DFT results

r2SCAN+rVV10 gives Sr2Ni in C2/m a bare plasma frequency ωpl of 1.87 eV, a r.m.s. Fermi speed of 3.06 ×10⁵ m/s, a ρ0 × λ of 45.5 ×10⁻¹⁶ Ω m², a min. plasma freq. of 1.58 eV, a largest principal value of ωp of 2.21 eV and a ρλ along the most favorable axis of 31.3 ×10⁻¹⁶ Ω m². When TiOCl (Pmmn) is measured, the bulk modulus is 31 GPa (orthorhombic layered oxyhalide, ambient-pressure phase, 300 K, synchrotron x-ray powder diffraction). r2SCAN0 predicts that orthorhombic TiOCl (titanium(III) oxide chloride) in Pmmn has a bulk modulus B0 of 31 GPa. r²SCAN gives rhombohedral ScBi₂InO₆ in R3 a mean electronic dielectric constant ε∞ of 5.358, a n_avg (long-wavelength limit, mean over directions) of 2.315 and an extraordinary minus ordinary refractive index of -0.075. r2SCAN+rVV10 gives Sc2Te3 in R-3 a Sc-projected mean phonon frequency of 186 1/cm and a Te-projected mean phonon frequency of 102 1/cm. HSE06 gives monoclinic Ba₃P₁₄ in P2₁/c a theoretical Eg of 2.45 eV. r2SCAN+rVV10 predicts that orthorhombic Hg₂CdTe₂Se in Cmc2₁ has a Hg-projected mean phonon frequency of 58 1/cm, a Cd-projected mean phonon frequency of 95 1/cm, a Te-projected mean phonon frequency of 109 1/cm and a Se-projected mean phonon frequency of 144 1/cm. r²SCAN predicts that a (11-20) film of Co3Cu (about 7 Å thick ({110} on the underlying cubic axes)) has a work function Φ of 4.50 eV. PBEsol predicts that tetragonal LaPtGeN in P4/nmm has a ΔHf of -0.99 eV atom⁻¹. r²SCAN gives cubic Cu₃MgMn₄O₁₂ in Im-3 an avg. spin mag. moment per Cu (own + induced) of 0.81 μB and an avg. spin mag. moment per Mn (own + induced) of 2.85 μB. r²SCAN predicts that monoclinic Zn₂Si₂As₃P in C2 has a bulk/shear modulus ratio of 1.58, a vl of 5.81 km s⁻¹, a shear wave velocity of 3.41 km s⁻¹, an average speed of sound of 3.78 km s⁻¹, a Debye characteristic temperature of 409 K and a lower limit of lattice thermal conductivity of 0.93 W/m·K. r²SCAN predicts that NbIrCo4 in F-43m has a softest optical mode frequency at q = 0 (negative if unstable) of 115.3 1/cm. r2SCAN and r2SCAN+rVV10 gives orthorhombic SrB₂Se₆ in Cmc2₁ (remark: signs depend on the cell's orientation) a linear electrooptic coefficient r51 (electronic only) of 0.75 pm/V, a linear electrooptic coefficient r23 (electronic only) of 0.26 pm/V, a linear electrooptic coefficient r33 (electronic only) of 0.79 pm/V, a linear electrooptic coefficient r42 (electronic only) of 0.29 pm/V and a linear electrooptic coefficient r13 (electronic only) of 0.54 pm/V.